crystal & symmetry & system & functional & remark & ω_max(Γ) [1/cm] & experiment \\
\hline
NbTiRuC & P-6m2 & - & DFT (PBEsol) & without LO-TO splitting & 645 & - \\
S3SeTiV & P3m1 & - & r2SCAN+D3(BJ) & without LO-TO splitting & 409 & - \\
SrFeN3 (strontium iron nitride) & Cmcm & - & r2SCAN+U & has imaginary modes; without LO-TO splitting & 1627 & - \\
gray arsenic & - & -2% axial strain in the [11-20] direction & r2SCAN+D3(BJ) & without LO-TO splitting & 264 & unstrained As (R-3m): highest zone-centre phonon 255.7 cm⁻¹ (single crystal, Raman scattering at room temperature) \\
NiAs-type chromous sulfide & - & in the NbS lattice & BLYP & without LO-TO splitting & 231 & - \\
orthorhombic caesium lead bromide & Pnma & under uniaxial strain of +1.6% in the [010] direction, other dimensions fixed & DFT (PBEsol) & without LO-TO splitting & 144 & - \\
Ga2Al2In3P7 (gallium aluminum indium phosphide) & Imm2 & - & SevenNet-0 (machine-learned potential) & without LO-TO splitting & 388 & - \\
Sc2HfN2 & R-3m & - & PET-MAD-S 1.6 (machine-learned potential) & without LO-TO splitting & 521 & - \\